Computed values

Measurements on CeSn3 (Pm-3m) find a formation enthalpy of -234 kJ/mol (by direct calorimetry). CeSn3 (space group No. 221) was studied in HSEsol, where its formation energy from the elements equals -0.6 eV per atom.
GeNa2Pt2 (space group No. 71) was studied in r2SCAN meta-GGA, where its formation energy from the elements equals -0.5 eV per atom.
Within HSE06 hybrid DFT, BaGeO5Si (space group No. 33) is found to have a calculated VBM–CBM gap of 5.8 eV.
Within r2SCAN meta-GGA, a (0001) slab of Cu2Rh (space group No. 164) is found to have a surface energy per unit area of 1.9 J m⁻².
Within RPA+ on HSE06's orbitals, O vacancy (V_O) diffusion in yttria (bixbyite, doubly positive) (remark: not checked against measurements) is found to have an E_mig for one 2.93 Å hop (second-shortest jump length) of 1.23 eV.
Within r²SCAN+rVV10, CaCeS4Tl2 (space group No. 10) is found to have a CBM effective mass of 18.00 mₑ.
Within r²SCAN+D4, SeTe2 (space group No. 160) is found to have a hole conductivity effective mass (directional harmonic mean) of 0.347 mₑ.
Within r2SCAN meta-GGA, ZnZr2 (space group No. 139) is found to have a reflectivity for light of wavelength 450 nm of 57 %, a reflectivity for light of wavelength 550 nm of 56 %, a reflectivity for light of wavelength 633 nm of 55 % and a reflectivity for light of wavelength 650 nm of 56 %.